P63/mmc WS2(0001) on Pm-3m Ca3PN(110)
functional: r2SCAN+rVV10
work of separation: 0.60 J/m²
shortest distance across: 2.89 Å

Cs-Sn compound CsSn in I41/acd, No. 142
functional: r2SCAN
energy above hull: 0.0 meV/atom
cohesive energy: 2.39 eV/atom
density: 4.44 g/cm³
formation energy with spin-orbit coupling: -0.419 eV/atom

GaAl2N3 (gallium aluminum nitride) in I4/mmm, No. 139, -2.4% biaxial strain parallel to (001), zero out-of-plane strain
functional: rSCAN
calculated band gap: 3.53 eV
lab value: GaAl2N3 (alloy, P63mc): band gap 4.87 eV (film, optical transmittance and reflectance)

BaSrH3I in C2/m, No. 12
functional: PBEsol
lowest optical phonon at the zone centre (negative if imaginary): 53.75 cm⁻¹
mean electronic relative permittivity: 4.896
long-wavelength refractive index (mean over directions): 2.213

BaSnO3(110) contacted by FeCo(110)
functional: r2SCAN+rVV10 with HSE06 band edges
remark: this method failed a lab check: a barrier's change between two metals on one substrate
electron barrier: -0.469 eV
hole barrier: 3.05 eV

TaNbB3 (tantalum niobium boride) in Cmcm, No. 63
functional: r2SCAN
states at Fermi level with spin-orbit coupling: 0.26 per eV per atom
cohesive energy with spin-orbit coupling: 7.31 eV/atom

Li4SeO5 in C2/c, No. 15, point defect Cu_Li, site (0.11, 0.17, 0.44), multiplicity 8, Wyckoff letter f
functional: HSE06
transition level above valence band (+2/+1): 0.35 eV
transition level below conduction band (+2/+1): 4.46 eV
transition level above valence band (+1/0): 2.71 eV
transition level below conduction band (+1/0): 2.09 eV
transition level above valence band (0/-2): 4.44 eV
transition level below conduction band (0/-2): 0.36 eV

Ti-Ta-Mo compound Ti6Ta2Mo in P-3, No. 147
functional: r2SCAN
mean Bader basin volume (Ti): 12.7 Å³
mean Bader basin volume (Ta): 27.3 Å³
mean Bader basin volume (Mo): 23.8 Å³